Computed values

Tl$_{4}$TeO$_{5}$ in I4/m
functional: DFT-HSE06
computed smallest valence-to-conduction band separation at the same k-point: 1.79 eV

Mo2IrCu in Pmm2
functional: RPBE
remark: doubtful: it includes the strain energy of another functional's geometry
enthalpy of formation: -0.03 eV per atom

In$_{3}$GaSb$_{4}$ in P$\bar{4}$3m
functional: PET-OMAD-S (machine-learned potential)
enthalpy of formation: -0.08 eV per atom

AgBr in P42/mmc
functional: DD-r2SCANH with spin-orbit coupling
computed band gap E$_{g}$: 2.44 eV
expt.: AgBr (Fm-3m): band gap = 2.69 eV (an indirect gap, at 4.2 K, by optical absorption, on a pure crystal)

BaHgSbP in P4/nmm
functional: r2SCAN+rVV10, from the optical spectrum
Drude plasma energy ħω_p: 4.39 eV

In$_{2}$Al$_{2}$SbPAs$_{2}$ in Pm, Mg$_\text{In}$ (next to 1 As, 1 P and 2 Sb), with 12.5% magnesium
functional: DFT (LDA)
remark: doubtful
total spin moment per cell: 0.000 μ_B
largest on-site spin moment: 0.000 μ_B

BaGe$_{2}$ (barium digermanide) in Fd$\bar{3}$m
functional: DFT-r2SCAN
magnetic moment: 0.00 μB/atom

Ir$_{3}$Pt in P$\bar{6}$m2
functional: DFT-PBEsol
cell volume per atom: 14.4 Å³ per atom

VFeC in P4/nmm
functional: DFT-r2SCAN
enthalpy of formation: -0.33 eV per atom

YPd$_{2}$Cd in Fm$\bar{3}$m
functional: DFT-PBE
density: 8.79 g/cc
energy relative to the most stable decomposition products: -12 meV atom⁻¹
atomization energy per atom: 3.82 eV per atom
N(E$_{F}$): 0.51 per eV per atom

Li$_{2}$Mo$_{3}$Ir$_{15}$ in P2/m
functional: DFT-r2SCAN
density: 18.77 g/cc
energy relative to the most stable decomposition products: 36 meV atom⁻¹
atomization energy per atom: 6.60 eV per atom
N(E$_{F}$): 0.70 per eV per atom

B$_{2}$AsSb in R3m, biaxially strained by +4.5% in the (11$\bar{2}$0) plane, cell otherwise fixed
functional: HSE06@PBE
computed band gap E$_{g}$: 1.00 eV

B2 RuHf in Pm-3m
functional: DFT-PBEsol
cell volume per atom: 16.4 Å³ per atom
expt.: volume = 16.90 Å³/atom (diffraction)

Al$_{2}$PAs in Cm, v$_\text{As}^{×}$ (site 3 of 3), 48-atom supercell, referenced to the pure elements
functional: optB86b-vdW
remark: doubtful: it includes the strain energy of another functional's geometry
ΔE$_{f}$: 3.72 eV

RbBaIrH$_{6}$ in F$\bar{4}$3m
functional: DFT-PBEsol
enthalpy of formation: -0.56 eV per atom

NaPO3 in P21
functional: r2SCAN+rVV10
density: 2.70 g/cc
energy relative to the most stable decomposition products: 47 meV atom⁻¹
atomization energy per atom: 5.04 eV per atom
expt.: NaPO3 (Pnma): density = 2.49 g/cm³ (anhydrous)

NiCuAl in P3m1
functional: DFT-PBEsol
density of states within about 0.2 eV of the Fermi energy: 0.540 states/eV per atom
average Fermi velocity: 4.927 10⁵ m/s
Voigt–Reuss–Hill shear modulus: 59.26 GPa
Young's modulus (Voigt–Reuss–Hill average): 157.4 GPa
elastic modulus C$_{11}$: 232.6 GPa
elastic modulus C$_{12}$: 108.6 GPa

Na$_{2}$CoO$_{2}$ in Pnma
functional: DFT-r2SCAN
computed band gap E$_{g}$: 1.67 eV

KLiSe in P4/nmm
functional: DFT-r2SCAN
frequency of the highest optical mode at q = 0 neglecting LO–TO splitting: 372 1/cm
ν (strongest Raman line): 135 1/cm
absolute Raman efficiency of the dominant line at wavenumbers greater than 50 cm⁻¹: 36.6 10⁻⁹ per cm and steradian
total Raman dS/dΩ (non-LO modes with ω > 50 cm⁻¹): 114.1 10⁻⁹ per cm and steradian
area of the strongest Raman peak normalized to the total area above 50 cm⁻¹ (LO phonons omitted): 32 %

Ni$_{2}$SbTe$_{2}$ in P6$_{3}$/mmc, two-dimensional (2D) nanosheet, thickness of 2 layers
functional: DFT (LDA)
WF: 4.78 eV

CuBeInS$_{3}$ in P6$_{1}$
functional: DFT-HSE06
computed smallest valence-to-conduction band separation at the same k-point: 2.26 eV

β-cobalt aluminide
functional: DFT-r2SCAN
electron-phonon resistivity at 300 K: 3.5 μΩ cm
expt.: resistivity = 14 μΩ cm (295 K)

(10$\bar{1}$0)-oriented InGaS$_{3}$ surface in R32, 5.5 Å thick film
functional: HSE06@PBE
E$_{vac}$ − E$_{VBM}$: 7.12 eV

LaBe$_{2}$Al in R3m
functional: DFT-r2SCAN
cell volume per atom: 18.4 Å³ per atom

LiBaBr$_{3}$ in I4/mcm
functional: r2SCAN+rVV10
magnetic moment: 0.00 μB/atom

HfTi$_{3}$C$_{4}$ in P4/mmm
functional: PET-MAD-S 1.6 (machine-learned potential)
lowest zone-center optical phonon frequency (negative if imaginary): 135.7 1/cm

Ta$_{5}$As$_{6}$ in P6$_{3}$/mcm
functional: DFT-PBEsol
cell volume per atom: 18.1 Å³ per atom

ThPt5 in P6/mmm, (11-21) surface
functional: r2SCAN+rVV10
surface energy per unit area: 2.03 J m-2

ThAl4C4 in I4/m
functional: DFT-r2SCAN
density: 5.72 g/cc
energy relative to the most stable decomposition products: -28 meV atom⁻¹
atomization energy per atom: 5.98 eV per atom

Au$_{2}$WS$_{4}$ in P$\bar{4}$2m, two-dimensional (2D) nanosheet, thickness of 3 layers
functional: PBE+D3(BJ)
cleaving energy: 0.38 J m-2

SrIrB in P2$_{1}$3
functional: a learned potential, harmonic, on a structure that the potential relaxed and DFT didn't
MLIP-predicted lowest ω$_{opt}$(Γ) (< 0 if imaginary): -100 1/cm
highest zone-centre mode wavenumber from an ML force field neglecting LO/TO splitting: 479 1/cm
lowest phonon frequency at cell-doubling wavevectors from a machine-learning potential (negative if imaginary): -115 1/cm
largest imaginary phonon frequency from a machine-learning potential (given as negative, 0 if none): -115 1/cm
maximum phonon frequency (machine-learning potential): 485 1/cm

HfMoTi2N4 in P4mm
functional: SevenNet-0 (machine-learned potential)
elastic modulus C$_{44}$: 46.07 GPa
Hill-averaged Poisson ratio: 0.356
polycrystalline P-wave velocity: 6.617 km/s
S-wave velocity of the polycrystalline material: 3.130 km/s
Debye temperature Θ$_{D}$ from the average sound velocity: 482.0 K